Calculated properties

r²SCAN gives the (10-10) surface of La4MnOS6 (space group P63mc) (ending in half a plane of Mn over S) a surface energy of 0.67 J/m2.
HSE06 + SOC gives electrons in V2O5 (space group Fdd2) a Seebeck coefficient at 900 K (doping 1e+18 per cm³) of -788 μV/K, a Seebeck coefficient at 900 K (doping 1e+19 per cm³) of -590 μV/K, a Seebeck coefficient at 900 K (doping 1e+20 per cm³) of -392 μV/K and a Seebeck coefficient at 900 K (doping 1e+21 per cm³) of -194 μV/K.
r²SCAN+rVV10 and r²SCAN gives monoclinic Sn3Se2S2 (space group C2/m, monoclinic) an electron Frohlich coupling of 1.01, an electron polaron binding of 24 meV, an electron polaron mass of 0.49 m_e, a hole Frohlich coupling of 1.47, a hole polaron binding of 38 meV and a hole polaron mass of 1.4 m_e.
r²SCAN shifted to the HSE06 gap + SOC predicts that monoclinic In3SbTe6 (space group P2_1/m, monoclinic) has a calculated onset above band gap of 0.14 eV, an onset of direct absorption at 10 per μm of 1.09 eV, a direct absorption at 589 nm of 46 per μm and an efficiency of an ideal solar cell 0.5 μm thick by direct absorption of 7.5 %.
r²SCAN gives monoclinic La3AsO3 (space group C2/m, monoclinic) (at T = 300 K) a lattice thermal conductivity (a) of 2.1 W/(m K), a lattice thermal conductivity (b) of 4.0 W/(m K) and a lattice thermal conductivity (c) of 1.8 W/(m K).
HSE06 + SOC gives CB electrons in monoclinic magnesium gallium oxide MgGa4O7 (space group C2/c, monoclinic) a Seebeck coefficient at 300 K (doping 1e+18 per cm³) of -354 μV/K, a Seebeck coefficient at 300 K (doping 1e+19 per cm³) of -169 μV/K and a Seebeck coefficient at 300 K (doping 1e+20 per cm³) of -48 μV/K.
r²SCAN+rVV10 gives the 121Sb Mössbauer spectrum of SrMgSbI (space group R-3m) an isomer shift against InSb (Sb) of 1.64 mm/s, a quadrupole coupling (Sb) of 0.27 mm/s, a field gradient Vzz (Sb) of -0.61 ×10²¹ V/m² and a field gradient's asymmetry (Sb) of 0.00.
r²SCAN gives trigonal Y-Zn-Ga compound Y2ZnGa3 (space group P3m1, trigonal) a field gradient Vzz (Zn) of 7.22 ×10²¹ V/m², a field gradient's asymmetry (Zn) of 0.00, a quadrupole coupling size (Zn) of 21.3 MHz and a highest NQR line (Zn) of 6.39 MHz.
r²SCAN shifted to the HSE06 gap gives NaNd(SeO4)2 (space group I-4m2) a refractive index at 589 nm (across c) of 1.71 and a refractive index at 589 nm (along c) of 1.80.
r²SCAN gives a dilute Ti solute in Nb3Si2 (space group P4/mbm) (remark: it replaces Nb; with a chemical potential of -1.0 eV for the replaced atom) a heat of solution from its element of -1.53 eV.
r²SCAN gives rhombohedral Sb2Te3 (space group R-3m) a shear modulus of 15 GPa and a Young's modulus of 36 GPa. Experimentally, Sb2Te3 (R-3m) has a shear modulus of 18 GPa (polycrystal, 300 K, resonant ultrasound) and a Young's modulus of 45 GPa (polycrystal, 300 K, resonant ultrasound).
r²SCAN predicts that tetragonal rubidium silver bromide Rb3AgBr2 (space group I4/mmm, tetragonal) has an energy of formation of -1.31 eV/atom.
HSE predicts that a silicon–hafnium defect pair (Si_N–Hf_Si) in beta-Si3N4 (remark: some electrons of Hf_Si–Si_N(-3) may be the host's own) has a net spin moment (charge -3) of 0 μB.
r²SCAN + SOC predicts that hole carriers in tetragonal ordered PtSe0.25S0.75 (space group P-4m2, tetragonal) (remark: The undoped crystal's own electrons and holes change the coefficient by 10 μV/K or more up to 10¹⁸ per cm³ at 600 K and up to 10¹⁹ at 900 K, and the second set's often at heavier doping and lower temperature too. Those values hang on the gap, and on giving electrons and holes the same relaxation time. r2SCAN usually makes a gap too narrow. HSE06 gives these bands a gap of 1.44 eV) has a Seebeck coefficient at 900 K (doping 1e+18 per cm³) of 44 μV/K, a Seebeck coefficient at 900 K (doping 1e+19 per cm³) of 276 μV/K, a Seebeck coefficient at 900 K (doping 1e+20 per cm³) of 367 μV/K and a Seebeck coefficient at 900 K (doping 1e+21 per cm³) of 199 μV/K.
r²SCAN predicts that rhombohedral cobalt nickel antimonide Co3NiSb12 (space group R-3, rhombohedral) has a volume of 23.5 Å³/atom.
LAK gives monoclinic Hf2PtS2Se4 (space group Cm, monoclinic) (remark: doubtful) a hole mass (harmonic mean over directions) of 0.453 m_e.